Q: What does r2SCAN give for MgZrHg2 (space group P4/mmm)?
A: The energy above the ground-state hull is 0.0 meV/atom, the E_coh per atom is 2.34 eV atom⁻¹, the density of states at the Fermi level is 0.53 per eV per atom, the bare electronic specific heat coefficient γ is 5.00 mJ/(mol K²), the calculated density is 10.4 g/cc and the formation enthalpy with spin-orbit coupling is -0.317 eV atom⁻¹.

Q: What does r2SCAN give for Ba2Pt3AuZn4 (space group No. 115)?
A: The energy above the ground-state hull is 40 meV/atom, the E_coh per atom is 3.71 eV atom⁻¹, the density of states at the Fermi level is 0.32 per eV per atom, the bare electronic specific heat coefficient γ is 7.4 mJ/(mol K²), the calculated density is 10.33 g/cc and the formation enthalpy with spin-orbit coupling is -0.634 eV atom⁻¹.

Task: estimate the r2SCAN result for Fe2Pt8In (space group No. 12).
Answer: energy above the ground-state hull 55 meV/atom, E_coh per atom 5.50 eV atom⁻¹, density of states at the Fermi level 0.63 per eV per atom, bare electronic specific heat coefficient γ 16.4 mJ/(mol K²), calculated density 17.69 g/cc and formation enthalpy with spin-orbit coupling -0.278 eV atom⁻¹

Q: What does r2SCAN give for LaY2ScP4 (space group No. 10)?
A: The energy above the ground-state hull is 71 meV/atom, the E_coh per atom is 5.46 eV atom⁻¹, the density of states at the Fermi level is 0.07 per eV per atom, the bare electronic specific heat coefficient γ is 1.36 mJ/(mol K²) and the calculated density is 4.34 g/cc.

Task: estimate the r2SCAN+rVV10 result for Si2Te3 (space group P-31m).
Answer: energy above the ground-state hull 97 meV/atom, E_coh per atom 3.43 eV atom⁻¹, density of states at the Fermi level 0.41 per eV per atom, bare electronic specific heat coefficient γ 4.80 mJ/(mol K²), calculated density 5.15 g/cc and formation enthalpy with spin-orbit coupling 0.006 eV atom⁻¹
When Si2Te3 (P-31c) is measured, the formation enthalpy is -18.3 kcal/mol (mass spectrometry of vapour). When Si2Te3 (hexagonal, P-31c) is measured, the density is 4.5 g/cm³.

Task: estimate the r2SCAN result for Sr3Cu2Zn2As4 (space group No. 164).
Answer: energy above the ground-state hull 0.0 meV/atom, E_coh per atom 3.40 eV atom⁻¹, density of states at the Fermi level 0.007 per eV per atom, bare electronic specific heat coefficient γ 0.18 mJ/(mol K²) and calculated density 5.54 g/cc

Task: estimate the r2SCAN result for HfTi2Bi (space group No. 123).
Answer: energy above the ground-state hull 49 meV/atom, E_coh per atom 4.64 eV atom⁻¹, density of states at the Fermi level 0.82 per eV per atom, bare electronic specific heat coefficient γ 7.72 mJ/(mol K²), calculated density 9.91 g/cc and formation enthalpy with spin-orbit coupling -0.112 eV atom⁻¹

Q: What does r2SCAN give for Ti2VB6 (space group No. 191)?
A: The energy above the ground-state hull is 8 meV/atom, the E_coh per atom is 6.68 eV atom⁻¹, the density of states at the Fermi level is 0.27 per eV per atom, the bare electronic specific heat coefficient γ is 5.76 mJ/(mol K²) and the calculated density is 4.73 g/cc.

Task: estimate the r2SCAN result for Y2CoRhAl (space group Imm2).
Answer: energy above the ground-state hull 38 meV/atom, E_coh per atom 4.99 eV atom⁻¹, density of states at the Fermi level 0.53 per eV per atom, bare electronic specific heat coefficient γ 6.25 mJ/(mol K²) and calculated density 6.27 g/cc

Task: estimate the r2SCAN result for Sc2Au2Zn3 (space group No. 12).
Answer: energy above the ground-state hull 17 meV/atom, E_coh per atom 3.33 eV atom⁻¹, density of states at the Fermi level 0.50 per eV per atom, bare electronic specific heat coefficient γ 8.26 mJ/(mol K²), calculated density 9.19 g/cc and formation enthalpy with spin-orbit coupling -0.595 eV atom⁻¹

Q: What does r2SCAN give for Hf2Pd3Au (space group P4mm)?
A: The energy above the ground-state hull is 0.0 meV/atom, the E_coh per atom is 5.57 eV atom⁻¹, the density of states at the Fermi level is 0.29 per eV per atom, the bare electronic specific heat coefficient γ is 4.08 mJ/(mol K²), the calculated density is 14.07 g/cc and the formation enthalpy with spin-orbit coupling is -0.834 eV atom⁻¹.

Task: estimate the r2SCAN result for CaIr6Si4 (space group No. 187).
Answer: energy above the ground-state hull 6 meV/atom, E_coh per atom 6.59 eV atom⁻¹, density of states at the Fermi level 0.28 per eV per atom, bare electronic specific heat coefficient γ 7.3 mJ/(mol K²), calculated density 13.44 g/cc and formation enthalpy with spin-orbit coupling -0.787 eV atom⁻¹

Q: What does r2SCAN give for TiRhZn2 (space group No. 216)?
A: The energy above the ground-state hull is 94 meV/atom, the E_coh per atom is 3.72 eV atom⁻¹, the density of states at the Fermi level is 0.73 per eV per atom, the bare electronic specific heat coefficient γ is 6.88 mJ/(mol K²) and the calculated density is 8.26 g/cc.

Task: estimate the r2SCAN result for NiPt5Sb (space group P4/mmm).
Answer: energy above the ground-state hull 27 meV/atom, E_coh per atom 5.27 eV atom⁻¹, density of states at the Fermi level 0.60 per eV per atom, bare electronic specific heat coefficient γ 9.87 mJ/(mol K²), calculated density 16.61 g/cc and formation enthalpy with spin-orbit coupling -0.149 eV atom⁻¹

Q: What does r2SCAN give for Ni3Rh4 (space group No. 71)?
A: The energy above the ground-state hull is 39 meV/atom, the E_coh per atom is 5.07 eV atom⁻¹, the density of states at the Fermi level is 1.13 per eV per atom, the bare electronic specific heat coefficient γ is 18.62 mJ/(mol K²) and the calculated density is 11 g/cc.

Q: What does r2SCAN give for Ag5Zn6Al (space group No. 12)?
A: The energy above the ground-state hull is 42 meV/atom, the E_coh per atom is 2.24 eV atom⁻¹, the density of states at the Fermi level is 0.25 per eV per atom, the bare electronic specific heat coefficient γ is 7.1 mJ/(mol K²) and the calculated density is 8.54 g/cc.

Task: estimate the r2SCAN+rVV10 result for Na2HfSnSe4 (space group P2/m).
Answer: energy above the ground-state hull 46 meV/atom, E_coh per atom 4.12 eV atom⁻¹, density of states at the Fermi level 0.03 per eV per atom, bare electronic specific heat coefficient γ 0.64 mJ/(mol K²), calculated density 5.61 g/cc and formation enthalpy with spin-orbit coupling -1.216 eV atom⁻¹

Task: estimate the r2SCAN result for TaNb6Ir (space group Cmmm).
Answer: energy above the ground-state hull 29 meV/atom, E_coh per atom 6.94 eV atom⁻¹, density of states at the Fermi level 0.79 per eV per atom, bare electronic specific heat coefficient γ 14.96 mJ/(mol K²), calculated density 11.14 g/cc and formation enthalpy with spin-orbit coupling -0.232 eV atom⁻¹

Task: estimate the r2SCAN result for VPt3 (space group No. 59).
Answer: energy above the ground-state hull 23 meV/atom, E_coh per atom 5.93 eV atom⁻¹, density of states at the Fermi level 0.80 per eV per atom, bare electronic specific heat coefficient γ 7.56 mJ/(mol K²), calculated density 17.99 g/cc and formation enthalpy with spin-orbit coupling -0.488 eV atom⁻¹
Experiment gives VPt3 (I4/mmm) a formation enthalpy of -110 kJ/mol (direct synthesis calorimetry at 1473 K).

Q: What does r2SCAN give for Ba2Pt6GaSi (space group No. 166)?
A: The energy above the ground-state hull is 32 meV/atom, the E_coh per atom is 5.42 eV atom⁻¹, the density of states at the Fermi level is 0.52 per eV per atom, the bare electronic specific heat coefficient γ is 12.2 mJ/(mol K²), the calculated density is 12 g/cc and the formation enthalpy with spin-orbit coupling is -0.818 eV atom⁻¹.

Q: What does r2SCAN give for Sc5Ge2As (space group I4/mcm)?
A: The energy above the ground-state hull is 102 meV/atom, the E_coh per atom is 4.77 eV atom⁻¹, the density of states at the Fermi level is 0.74 per eV per atom, the bare electronic specific heat coefficient γ is 13.92 mJ/(mol K²) and the calculated density is 4.61 g/cc.

Task: estimate the r2SCAN result for Ni12Pt3Al (space group P4/mmm).
Answer: energy above the ground-state hull 39 meV/atom, E_coh per atom 4.94 eV atom⁻¹, density of states at the Fermi level 1.12 per eV per atom, bare electronic specific heat coefficient γ 42.4 mJ/(mol K²), calculated density 11.72 g/cc and formation enthalpy with spin-orbit coupling -0.160 eV atom⁻¹

Task: estimate the r2SCAN result for Zr6ZnSb2 (space group No. 189).
Answer: energy above the ground-state hull 0.0 meV/atom, E_coh per atom 5.14 eV atom⁻¹, density of states at the Fermi level 0.45 per eV per atom, bare electronic specific heat coefficient γ 9.63 mJ/(mol K²), calculated density 7.20 g/cc and formation enthalpy with spin-orbit coupling -0.620 eV atom⁻¹

Q: What does r2SCAN+rVV10 give for YBiTe (space group No. 129)?
A: The energy above the ground-state hull is 0.0 meV/atom, the E_coh per atom is 4.33 eV atom⁻¹, the density of states at the Fermi level is 0.12 per eV per atom, the bare electronic specific heat coefficient γ is 0.84 mJ/(mol K²), the calculated density is 7.97 g/cc and the formation enthalpy with spin-orbit coupling is -1.186 eV atom⁻¹.

Task: estimate the r2SCAN result for TiNi10B3 (space group No. 225).
Answer: energy above the ground-state hull 40 meV/atom, E_coh per atom 5.31 eV atom⁻¹, density of states at the Fermi level 0.48 per eV per atom, bare electronic specific heat coefficient γ 15.8 mJ/(mol K²) and calculated density 7.98 g/cc

Task: estimate the r2SCAN+rVV10 result for SbAs3 (space group No. 166).
Answer: energy above the ground-state hull 15 meV/atom, E_coh per atom 2.98 eV atom⁻¹, density of states at the Fermi level 0.12 per eV per atom, bare electronic specific heat coefficient γ 1.12 mJ/(mol K²), calculated density 5.86 g/cc and formation enthalpy with spin-orbit coupling 0.010 eV atom⁻¹

Task: estimate the r2SCAN result for Nb6MoRu (space group I4/mmm).
Answer: energy above the ground-state hull 0.0 meV/atom, E_coh per atom 6.49 eV atom⁻¹, density of states at the Fermi level 0.60 per eV per atom, bare electronic specific heat coefficient γ 11.28 mJ/(mol K²) and calculated density 9.18 g/cc

Task: estimate the r2SCAN result for Hf2MoPd (space group P4/mmm).
Answer: energy above the ground-state hull 0.0 meV/atom, E_coh per atom 6.07 eV atom⁻¹, density of states at the Fermi level 0.61 per eV per atom, bare electronic specific heat coefficient γ 5.76 mJ/(mol K²), calculated density 12.86 g/cc and formation enthalpy with spin-orbit coupling -0.457 eV atom⁻¹

Task: estimate the r2SCAN result for FeNbN (space group No. 129).
Answer: energy above the ground-state hull 70 meV/atom, E_coh per atom 6.12 eV atom⁻¹, density of states at the Fermi level 0.28 per eV per atom, bare electronic specific heat coefficient γ 1.95 mJ/(mol K²) and calculated density 8.09 g/cc

Q: What does r2SCAN give for YRhGe (space group No. 62)?
A: The energy above the ground-state hull is 0.0 meV/atom, the E_coh per atom is 5.53 eV atom⁻¹, the density of states at the Fermi level is 0.40 per eV per atom, the bare electronic specific heat coefficient γ is 2.82 mJ/(mol K²) and the calculated density is 7.83 g/cc.

Task: estimate the r2SCAN result for Mn2RuIr6 (space group P-1).
Answer: energy above the ground-state hull 84 meV/atom, E_coh per atom 6.31 eV atom⁻¹, density of states at the Fermi level 0.93 per eV per atom, bare electronic specific heat coefficient γ 19.62 mJ/(mol K²), calculated density 18.1 g/cc and formation enthalpy with spin-orbit coupling -0.156 eV atom⁻¹

Q: What does r2SCAN give for Ta6MoCr (space group I4/mmm)?
A: The energy above the ground-state hull is 56 meV/atom, the E_coh per atom is 7.12 eV atom⁻¹, the density of states at the Fermi level is 0.98 per eV per atom, the bare electronic specific heat coefficient γ is 18.40 mJ/(mol K²), the calculated density is 15.07 g/cc and the formation enthalpy with spin-orbit coupling is -0.016 eV atom⁻¹.